DFT results

Compound  Space group  System  Theory  Remark  Result  experimental value
CrH2O4Sc  Cc  -  r2SCAN  the magnetic order is undecided  maximum local magnetic moment 2.41 μ_B; magnetization 0.51 T; ferromagnetic stabilization energy relative to the lowest competing magnetic order 0.0 meV per magnetic atom  -
Na8OS3  Pm-3m  -  PET-OMAD-S (machine-learned potential)  -  Hill shear modulus 17.28 GPa; Young's modulus E in the Hill approximation 43.75 GPa; highest Γ-point phonon frequency of the simulation cell 263.5 cm-1; ΔH_mix relative to Na2O (Fm-3m) and Na2S (Fm-3m) 44.25 meV per atom; Poisson's ratio (Hill) 0.266; longitudinal sound speed in the polycrystalline material 5.226 km/s  -
Pb2SbTe4Tl  R-3m  -  r2SCAN  -  atomic volume 35 Å3/atom  -
Ru  -  at 3 GPa  PET-OMAD-S (machine-learned potential)  -  C44 179.5 GPa; Poisson's ratio (Hill) 0.255; longitudinal sound speed in the polycrystalline material 6.877 km/s; polycrystalline shear wave velocity 3.943 km/s; Debye temperature from elastic constants 551.9 K  Ru (P63/mmc) at ambient pressure: C44 181 GPa, longitudinal speed of sound 6.75 km/s (single crystal), transverse speed of sound 3668 m/s, or 3.668 km/s (polycrystal, 293 K); Ru (hcp, P63/mmc) at ambient pressure: Poisson's ratio 0.25 (298 K, annealed); Ru (hexagonal, P63/mmc) at ambient pressure: Debye temperature 600 K (approximate)
cubic perovskite BaO3Zr  -  -  PBEsol  -  net magnetic moment μ 0.0 Bohr magnetons per atom  -
GaNTh  P4/nmm  -  r²SCAN+rVV10  -  enthalpy of formation -1.2 eV per atom  -
BrCl2Se6  Cm  -  r²SCAN+rVV10  -  theoretical density 4.35 g/cm³; energy relative to competing phases 43 meV per atom; E_coh 2.39 eV per atom  -
Bi4O5Se  P2/c  -  r²SCAN+rVV10  -  net magnetic moment μ 0.0 Bohr magnetons per atom  -
EuO4S  P-3m1  -  r2SCAN  -  enthalpy of formation -2.2 eV per atom  -
cubic BP  -  at 2 GPa  GFN1-xTB (tight binding)  -  calculated lowest direct band-gap energy E_dir 3.194 eV  BP (F-43m): smallest direct gap 4.25 eV (film, photo- and electroreflectance)
Ca3Ga8  Immm  +2% biaxial strain in the (001) plane, other dimensions held  r2SCAN  -  DOS within ~0.4 eV of EF 0.320 states/eV per atom; E_strain 6.679 meV per atom; average in-plane stress (tensile positive) 2.314 GPa  -
Cl9Cs3Tl2  P-3m1  H_i center  a hydrogen-like model (on r²SCAN+rVV10's band mass)  -  donor level below the CBM 0.00 eV; deepest defect transition level, from the nearer of the VBM and CBM 0.00 eV  -
Cs2F2O4Os  R3  -  r2SCAN  -  theoretical density 4.33 g/cm³; energy relative to competing phases -1 meV per atom; E_coh 4.35 eV per atom  -
Cl2O4PaU  P2_1/m  -  r²SCAN+rVV10  -  enthalpy of formation -3.3 eV per atom  -
CdCl4Zn  P2/m  2D sheet, 2 layers  PET-OMat-S+D3(BJ) (machine-learned potential)  -  cleavage energy Ecl 0.2 J/m^2  -
fergusonite LaNbO4  C2/c  -  r2SCAN  -  frequency of the highest optical mode at q = 0 neglecting LO–TO splitting 803 cm-1; wavenumber of the most intense Raman band in the 120–400 cm⁻¹ region 321 cm-1; differential Raman cross-section per unit volume of the most intense peak between 120 and 400 cm⁻¹ 262.0 10⁻⁹ per cm and steradian; Raman efficiency summed over all non-longitudinal modes between 120 and 400 cm⁻¹ 705.2 10⁻⁹ per cm and steradian; fraction of the full spectrum's integrated Raman intensity due to the strongest line from 120 to 400 cm⁻¹ 19 %  highest zone-centre phonon 803.4 cm⁻¹ (monoclinic fergusonite, powder, 300 K, Raman spectroscopy)